Simulation summary

compound & space group & system & method & remark & result & experimental value \\
\hline
tetragonal LuBiV₂O₈ & I4̄m2, no. 119 & - & HSE06+BSE & doubtful & binding energy of the lowest direct exciton 1.034 eV; energy of the lowest bright exciton 3.413 eV; refractive index at 589 nm with excitons 2.320 & - \\
r-BN & - & at 6 GPa & HSE06+BSE & - & binding energy of the lowest direct exciton 0.720 eV; energy of the lowest bright exciton 5.362 eV; refractive index at 589 nm with excitons 2.269 & BN (F-43m) at ambient pressure: refractive index = 2.1 (300 K, infrared); BN (hexagonal, P63/mmc) at ambient pressure: exciton binding energy = 130 meV \\
monoclinic Sr₂GeF₈ & C2/m, no. 12 & - & G0W0+BSE & - & binding energy of the lowest direct exciton 2.017 eV; energy of the lowest bright exciton 7.847 eV; refractive index at 589 nm with excitons 1.469 & - \\
tetragonal Zr₂GeSiO₈ & I4̄, no. 82 & - & HSE06+BSE & - & binding energy of the lowest direct exciton 0.758 eV; energy of the lowest bright exciton 5.328 eV; refractive index at 589 nm with excitons 2.150 & - \\
rhombohedral BaB₂GeO₆ & R3̄, no. 148 & - & HSE06+BSE & - & binding energy of the lowest direct exciton 1.039 eV; refractive index at 589 nm with excitons 1.857 & - \\
palmierite-type Ba₃Nb₂O₈ & - & -3% biaxial strain in the (10-10) plane & HSE06+BSE & - & binding energy of the lowest direct exciton 1.209 eV; energy of the lowest bright exciton 5.207 eV; refractive index at 589 nm with excitons 2.001 & - \\
rhombohedral NaKH₂ & R3m, no. 160 & - & HSE06+BSE & - & binding energy of the lowest direct exciton 1.289 eV; energy of the lowest bright exciton 3.437 eV; refractive index at 589 nm with excitons 2.091 & - \\
delafossite YCuO2 & R-3m & +2.4% biaxial strain in the (10-10) plane & G0W0+BSE & - & binding energy of the lowest direct exciton 1.093 eV; energy of the lowest bright exciton 3.461 eV; refractive index at 589 nm with excitons 2.333 & - \\
rhombohedral MgYScHfO₆ & R3, no. 146 & -3.6% biaxial strain in the (0001) plane, other dimensions held & HSE06+BSE & - & binding energy of the lowest direct exciton 0.906 eV; energy of the lowest bright exciton 5.608 eV; refractive index at 589 nm with excitons 2.091 & - \\
rhombohedral LaAsO₃ & R3m, no. 160 & - & HSE06+BSE & doubtful & binding energy of the lowest direct exciton 1.086 eV; energy of the lowest bright exciton 4.422 eV; refractive index at 589 nm with excitons 2.020 & - \\
ferroelectric LiTaO₃ & R3c, no. 161 & +1.6% biaxial strain in the (10-10) plane & G0W0+BSE & - & binding energy of the lowest direct exciton 0.530 eV; refractive index at 589 nm with excitons 2.253 & unstrained LiTaO3 (R3c): refractive index = 2.175 (single crystal, at 589 nm) \\
Tl2WO4 & I-42m & - & HSE06+BSE & - & binding energy of the lowest direct exciton 1.054 eV; energy of the lowest bright exciton 3.447 eV; refractive index at 589 nm with excitons 2.045 & Tl2WO4 (phase not stated): refractive index = 2.08 (at 589 nm) \\